Calculated properties

| compound | symmetry | case | functional | remark | result | experiment |
|---|---|---|---|---|---|---|
| hexagonal KPb₂SbTe₄ | P6₃/mmc | - | r2SCAN, of the electrons alone | - | optical anisotropy Δn 1.400; refractive index (RI) 3.971 | - |
| tetragonal Ge₃C | P-4m2 | - | GGA-PBEsol | - | volumetric mass density 5.672 g/cm3; mean nearest-neighbor separation 2.159 angstrom; cell length a 3.590 angstrom; c-axis length 5.221 angstrom; avg. NN distance at the C site (4 neighbors) 2.091 angstrom | - |
| D022 VAl3 | I4/mmm | - | GGA-PBEsol | - | bulk elastic modulus 127 GPa | - |
| orthorhombic SrGd₂B₂N₄ | Immm | - | r²SCAN | - | magnetic moment 0.0 μB/atom | - |
| LiSrP | P63/mmc | - | r2SCANh | - | magnetic moment 0.0 μB/atom | - |
| trigonal BeCdSSe | P3m1 | - | GGA-PBEsol | - | directional harmonic mean hole mass ⟨1/m_h*⟩⁻¹ 0.350 m0; Voigt–Reuss–Hill shear modulus 25.29 GPa; modulus of elasticity (Hill average) 66.86 GPa; elastic stiffness constant C11 83.53 GPa; elastic stiffness constant C12 43.36 GPa | - |
| 2H-tin disulfide | - | temperature: 600, doping: 20 | scattering in proportion to the density of states in r2SCAN with spin-orbit coupling | - | Seebeck coefficient at 600 K and an electron concentration of 10²⁰ cm⁻³ with a scattering rate proportional to the density of states -220 μV/K; thermopower at p = 10²⁰ cm⁻³ and T = 600 K with a scattering rate proportional to the density of states 320 μV/K | - |
| cubic Rb₂LiIrBr₆ | Fm-3m | - | r2SCAN+rVV10 | - | volumetric mass density 5.01 g/cm3; atomization energy per atom 3.25 eV per atom | - |
| monoclinic NiRh₂Te₄ | Cm | - | GGA-PBEsol | - | volumetric mass density 8.800 g/cm3; mean nearest-neighbor separation 2.600 angstrom; cell length a 12.59 angstrom; unit-cell parameter b 3.992 angstrom; c-axis length 6.732 angstrom; cell angle beta (conventional cell) 120.2 degrees | - |
| PtSe2 | - | sheet, two layers, turned 180°, Se over a deeper Se | HSE06@PBE | - | theoretical smallest valence-to-conduction band gap at the same k-point 1.620 eV | - |
| In2AlN3 | P-3m1 | - | GGA-PBEsol | - | average volume per atom 11 Å³/atom | - |
| hexagonal GeSb2Te4 | R-3m | - | r2SCAN+D4 | - | theoretical Kane energy at the minimum direct band gap 5.28 eV; theoretical optical absorption edge minus bandgap 0.14 eV | - |
| orthorhombic lanthanum gadolinium oxide | Pnma | - | r²SCAN | - | largest atom-resolved magnetic moment 6.84 μB; saturation magnetisation μ_0M_s 0.00 T; energy gain of the FM state over the most stable alternative spin configuration -1 meV per magnetic atom | - |
| rhombohedral PdIn₂Te₃ | R-3m | - | PBEsol with the coupling to phonons | - | electronic heat capacity coefficient γ_el 10.19 mJ/(mol K²) | - |
| ThCr2Si2-type ScCo₂Si₂ | - | - | vdW-DF | - | average volume per atom 14 Å³/atom | - |
| tetragonal LaAuSb₂ | P4/nmm | - | r2SCAN+rVV10 | - | volumetric mass density 9.23 g/cm3; ΔE vs. competing phases 30 meV per atom; atomization energy per atom 4.28 eV per atom; DOS at the Fermi level 0.24 per eV per atom | - |
| Li2WO4 | P21/c | - | HSE | - | theoretical E_g^dir 4.93 eV | - |
| monoclinic sodium aurate | C2/m | - | HSE | - | average volume per atom 14 Å³/atom | - |
| trigonal GaAlP₂ | P3m1 | external pressure of 8 GPa | GFN1-xTB (tight binding) | without LO-TO splitting | maximum zone-center phonon frequency (no LO-TO splitting) 458 cm^-1 | - |
| trigonal WMoCSi | P3m1 | - | GGA-PBEsol | - | elastic stiffness constant C13 194.8 GPa; elastic stiffness constant C33 569.8 GPa; elastic stiffness constant C44 223.8 GPa; unscreened plasma energy averaged over polarisation directions 3.987 eV; free-carrier plasma energy in the ab plane 3.540 eV; bare c-axis plasma frequency ω_p,c 4.756 eV | - |
| NaCl-type sodium bromide | - | - | GGA-PBEsol | without LO-TO splitting | maximum zone-center phonon frequency (no LO-TO splitting) 137 cm^-1 | NaBr (Fm-3m): highest zone-centre phonon = 135 cm⁻¹ (film, far-infrared transmission) |
| Mo2O5Cl2 | P-1 | - | r2SCAN+U+rVV10 | - | theoretical E_g^dir 2.11 eV | - |
| Pb2CuF6 | P21 | - | r²SCAN | - | volumetric mass density 6.86 g/cm3; ΔE vs. competing phases 22 meV per atom; atomization energy per atom 3.94 eV per atom | - |
| Cs2MnTe3O12 | R-3m | - | r²SCAN | - | formation energy from the elements -1.5 eV per atom | - |